r2SCAN gives monoclinic Sr2Cu3Ga2 [C2/m] a CIE 1976 lightness of 79, an a* coordinate in CIELAB color space of -1, a CIELAB b* (+ yellow, − blue) of 6 and a C* (CIELAB color) of 6. r2SCAN with HSE06 band edges gives a Zr atom occupying an Y lattice site (Zr_Y) in rhombohedral Y4Ti3GeO14 [R-3m] (3a (0, 0, 0), allowed μi giving the lowest defect ΔHf) (remark: further charges may be stable) a formation energy E_f of the defect with charge +1 for a Fermi level at the top of the valence band of -2.37 eV. SG4 gives Pt2NiGe [Fmmm] a computed energy gap of 0.00 eV. r2SCAN+rVV10 gives tetragonal SrFeGe [P4/nmm] a maximum spin moment within an atomic sphere of 2.92 μB. r2SCAN+U gives orthorhombic LiPuO3 [Pnma] a net magnetic moment μ of 0.60 μB per atom. r2SCAN gives hexagonal NaGaSi [P6_3/mmc] a V/N of 22.6 A^3/atom. PBEsol gives Y2Al3Si2 [C2/m] (-1.2% biaxial strain in the (100) plane) a V/N of 18.3 A^3/atom. As measured, unstrained Y2Al3Si2 (C2/m) has a volume of 19.11 Å³/atom (293 K, diffraction). r2SCAN+rVV10 predicts that Ni3In2Bi5 [P-1] has a formation enthalpy of -0.06 eV per atom.